Simulation summary

purple plague (AuAl2) [Fm-3m], +2% biaxial strain in the (001) plane, other dimensions held by PBEsol -> resistivity times mean free path, ρλ (in the basal plane) 10.14 10⁻¹⁶ Ω m², resistivity times mean free path, ρλ (along c) 10.85 10⁻¹⁶ Ω m², energy relative to the unstrained cell 10.51 meV/atom, mean in-plane stress, positive in tension 4.461 GPa
Re$_{4}$PrSi$_{2}$ [Cmmm, No. 65] by PBE -> bulk modulus 169 GPa
LaB$_{2}$C$_{2}$ [P4/mbm, No. 127] by r²SCAN+rVV10 -> density 5.31 g/cm³, energy above competing phases -111 meV/atom, cohesive energy 6.99 eV/atom, states at Fermi level 0.18 per eV per atom
Li$_{11}$Si$_{6}$As$_{5}$Te$_{22}$ [C2, No. 5], gap: HSE06, wavelength: 589, thickness: 30 by r²SCAN+rVV10 -> calculated Kane energy of the transition across the least direct gap 0.14 eV
Cs$_{2}$As$_{4}$O$_{7}$ [C2, No. 5] by r²SCAN -> formation energy -1.46 eV/atom
Lu$_{2}$Sr$_{2}$S$_{5}$ [Amm2, No. 38] by r²SCAN+rVV10 -> magnetic moment 0.00 μB/atom
AlLiF$_{4}$ [Cmmm, No. 65] by r²SCAN+rVV10 -> calculated band gap 8.73 eV
RhLaGe [P4/nmm, No. 129] by r²SCAN+rVV10 -> volume 21.6 Å³/atom
AlAu$_{2}$Li [Fm-3m, No. 225] by LDA -> elastic constant C44 68.95 GPa, Poisson's ratio (Hill average) 0.354, longitudinal speed of sound in a polycrystal 3.818 km/s, transverse speed of sound in a polycrystal 1.813 km/s, elastic Debye temperature 248.5 K
BSe [R-3m, No. 166] by r²SCAN+rVV10 -> formation energy -0.23 eV/atom
TiTeSe [P3m1] by rev-vdW-DF2 -> formation energy -0.93 eV/atom
SnGe$_{2}$Si$_{5}$ [Pm, No. 6] by GFN1-xTB (tight binding) -> volume 23.6 Å³/atom
La$_{4}$Sb$_{3}$ [I-43d, No. 220] by r²SCAN+rVV10 -> formation energy -1.34 eV/atom [experiment: formation enthalpy = -832.1 kJ/mol (300 K, direct-reaction isoperibol calorimetry)]
Ca$_{4}$PNCl$_{2}$ [R-3m, No. 166] by DD-r²SCANH -> excess of the least direct gap over the band gap by DD-r2SCANH 0.45 eV
Pd$_{3}$MgH [Pm-3m, No. 221] by PET-OMAD, Reuss's bound at 300 K, on a structure that the potential relaxed and DFT didn't -> Reuss bulk modulus at 300 K by a learned potential 133 GPa
fergusonite NbLaO$_{4}$ by HSE06@PBE -> calculated band gap 5.58 eV [experiment: band gap = 4.35 eV (monoclinic fergusonite, powder, UV-vis diffuse reflectance)]